Computed values

CdIn2Te4 (space group #87)
functional: PET-OMAD-S (machine-learned potential)
volume: 34 Å³/atom
experiment: CdIn2Te4 (I-4): volume 34.10 Å³/atom (diffraction)

C7H4I2Se (space group P21/m)
functional: r2SCAN+D3(BJ)-ATM
volume: 16 Å³/atom